Simulation summary

With r²SCAN, we obtain for Y3Ni7As4 (C2/m) an E_hull of 79 meV/atom, a cohesion energy of 4.80 eV atom⁻¹, a Fermi-level density of states of 0.61 per eV per atom, a γ_band of 20.3 mJ/(mol K²) and a crystal density of 7.69 g/cm^3.

Calculations on Rb3U3NpS8 (R-3m) with r2SCAN+rVV10 yield an E_hull of 8 meV/atom, a cohesion energy of 5.16 eV atom⁻¹, a Fermi-level density of states of 0.24 per eV per atom, a γ_band of 8.4 mJ/(mol K²), a crystal density of 5.42 g/cm^3 and a spin-orbit-corrected formation energy per atom of -1.780 eV atom⁻¹.

Calculations on TaRu3 (R-3m) with r²SCAN yield an E_hull of 67 meV/atom, a cohesion energy of 6.91 eV atom⁻¹, a Fermi-level density of states of 1.09 per eV per atom, a γ_band of 10.24 mJ/(mol K²), a crystal density of 13.85 g/cm^3 and a spin-orbit-corrected formation energy per atom of -0.205 eV atom⁻¹.

With r²SCAN, we obtain for LaMo2B6 (Immm) an E_hull of 67 meV/atom, a cohesion energy of 6.33 eV atom⁻¹, a Fermi-level density of states of 0.33 per eV per atom, a γ_band of 6.93 mJ/(mol K²) and a crystal density of 6.80 g/cm^3.

Calculations on Ca3Ni8Cu (R3m) with r²SCAN yield an E_hull of 67 meV/atom, a cohesion energy of 4.00 eV atom⁻¹, a Fermi-level density of states of 0.67 per eV per atom, a γ_band of 19.0 mJ/(mol K²) and a crystal density of 6.42 g/cm^3.

With r²SCAN, we obtain for ThRu3B2 (P6/mmm) an E_hull of 18 meV/atom, a cohesion energy of 6.75 eV atom⁻¹, a Fermi-level density of states of 0.64 per eV per atom, a γ_band of 9.12 mJ/(mol K²), a crystal density of 11.42 g/cm^3 and a spin-orbit-corrected formation energy per atom of -0.551 eV atom⁻¹.

With r²SCAN, we obtain for Ni5AuSe8 (F-43m) an E_hull of 35 meV/atom, a cohesion energy of 3.64 eV atom⁻¹, a Fermi-level density of states of 0.54 per eV per atom, a γ_band of 17.8 mJ/(mol K²), a crystal density of 7.11 g/cm^3 and a spin-orbit-corrected formation energy per atom of -0.295 eV atom⁻¹.

With r²SCAN, we obtain for YScPd2Al4 (Amm2) an E_hull of 10 meV/atom, a cohesion energy of 4.66 eV atom⁻¹, a Fermi-level density of states of 0.43 per eV per atom, a γ_band of 8.16 mJ/(mol K²) and a crystal density of 5.21 g/cm^3.

With r²SCAN, we obtain for ScFe2Ga2C (P4/mmm) an E_hull of 140 meV/atom, a cohesion energy of 4.64 eV atom⁻¹, a Fermi-level density of states of 0.56 per eV per atom, a γ_band of 7.98 mJ/(mol K²) and a crystal density of 6.40 g/cm^3.

Calculations on Sc4Co3Ni (P4/mmm) with r²SCAN yield an E_hull of 0.0 meV/atom, a cohesion energy of 4.72 eV atom⁻¹, a Fermi-level density of states of 0.35 per eV per atom, a γ_band of 6.72 mJ/(mol K²) and a crystal density of 5.52 g/cm^3.

Calculations on VMo2Cr (Fm-3m) with r²SCAN yield an E_hull of 112 meV/atom, a cohesion energy of 4.84 eV atom⁻¹, a Fermi-level density of states of 0.55 per eV per atom, a γ_band of 5.16 mJ/(mol K²) and a crystal density of 8.81 g/cm^3.

In experiments on La2Ni2In (P4/mbm), the Sommerfeld coefficient is 13 mJ/(mol K²) (from 1 to 4 K, from the heat capacity, on single crystals). Calculations on La2Ni2In (P4/mbm) with r²SCAN yield an E_hull of 16 meV/atom, a cohesion energy of 4.35 eV atom⁻¹, a Fermi-level density of states of 0.69 per eV per atom, a γ_band of 8.15 mJ/(mol K²) and a crystal density of 7.51 g/cm^3.

With r²SCAN, we obtain for Ca3Ga2Si2 (C2/m) an E_hull of 60 meV/atom, a cohesion energy of 3.59 eV atom⁻¹, a Fermi-level density of states of 0.34 per eV per atom, a γ_band of 5.67 mJ/(mol K²) and a crystal density of 3.17 g/cm^3.

Calculations on PdPt2Cu (Imma) with r²SCAN yield an E_hull of 0.0 meV/atom, a cohesion energy of 4.96 eV atom⁻¹, a Fermi-level density of states of 0.86 per eV per atom, a γ_band of 8.12 mJ/(mol K²), a crystal density of 16.2 g/cm^3 and a spin-orbit-corrected formation energy per atom of -0.121 eV atom⁻¹.

Calculations on CaRuPtGe2 (I-4m2) with r²SCAN yield an E_hull of 0.0 meV/atom, a cohesion energy of 5.10 eV atom⁻¹, a Fermi-level density of states of 0.28 per eV per atom, a γ_band of 3.35 mJ/(mol K²), a crystal density of 8.81 g/cm^3 and a spin-orbit-corrected formation energy per atom of -0.726 eV atom⁻¹.

Calculations on K3SrCm2O6 (C2/m) with r²SCAN yield an E_hull of 0.0 meV/atom, a cohesion energy of 4.99 eV atom⁻¹, a Fermi-level density of states of 0.24 per eV per atom, a γ_band of 0.70 ×10⁻⁴ k_B/K per atom, a crystal density of 6.35 g/cm^3 and a net magnetisation of 0.00 μB per formula unit.

With r²SCAN, we obtain for Hf3NiIr2Zn2Al (Amm2) an E_hull of 38 meV/atom, a cohesion energy of 5.68 eV atom⁻¹, a Fermi-level density of states of 0.53 per eV per atom, a γ_band of 11.16 mJ/(mol K²), a crystal density of 12.94 g/cm^3 and a spin-orbit-corrected formation energy per atom of -0.739 eV atom⁻¹.

Calculations on Y6Ni20P13 (P-6) with r²SCAN yield an E_hull of 0.0 meV/atom, a cohesion energy of 5.12 eV atom⁻¹, a Fermi-level density of states of 0.54 per eV per atom, a γ_band of 49.9 mJ/(mol K²) and a crystal density of 6.83 g/cm^3.

Calculations on Ti8ON3 (C2/m) with r²SCAN yield an E_hull of 20 meV/atom, a cohesion energy of 6.13 eV atom⁻¹, a Fermi-level density of states of 0.86 per eV per atom, a γ_band of 24.5 mJ/(mol K²) and a crystal density of 4.97 g/cm^3.

With r²SCAN, we obtain for NbFeCoIr (Pmmm) an E_hull of 191 meV/atom, a cohesion energy of 5.95 eV atom⁻¹, a Fermi-level density of states of 0.64 per eV per atom, a γ_band of 6.00 mJ/(mol K²), a crystal density of 12.33 g/cm^3 and a spin-orbit-corrected formation energy per atom of -0.214 eV atom⁻¹.

With r²SCAN, we obtain for Y2CoOs3 (R-3m) an E_hull of 13 meV/atom, a cohesion energy of 6.50 eV atom⁻¹, a Fermi-level density of states of 0.68 per eV per atom, a γ_band of 9.66 mJ/(mol K²), a crystal density of 12.89 g/cm^3 and a spin-orbit-corrected formation energy per atom of -0.297 eV atom⁻¹.

Calculations on C14 LaOs2 with r²SCAN yield an E_hull of 55 meV/atom, a cohesion energy of 6.78 eV atom⁻¹, a Fermi-level density of states of 0.95 per eV per atom, a γ_band of 6.72 mJ/(mol K²), a crystal density of 15 g/cm^3 and a spin-orbit-corrected formation energy per atom of -0.082 eV atom⁻¹.

Calculations on HfZr3Ir2 (Pmc21) with r²SCAN yield an E_hull of 24 meV/atom, a cohesion energy of 7.04 eV atom⁻¹, a Fermi-level density of states of 0.73 per eV per atom, a γ_band of 10.32 mJ/(mol K²), a crystal density of 11.36 g/cm^3 and a spin-orbit-corrected formation energy per atom of -0.769 eV atom⁻¹.

With r²SCAN, we obtain for YZrFe10 (Pmmm) an E_hull of 59 meV/atom, a cohesion energy of 4.71 eV atom⁻¹, a Fermi-level density of states of 0.57 per eV per atom, a γ_band of 16.1 mJ/(mol K²) and a crystal density of 7.10 g/cm^3.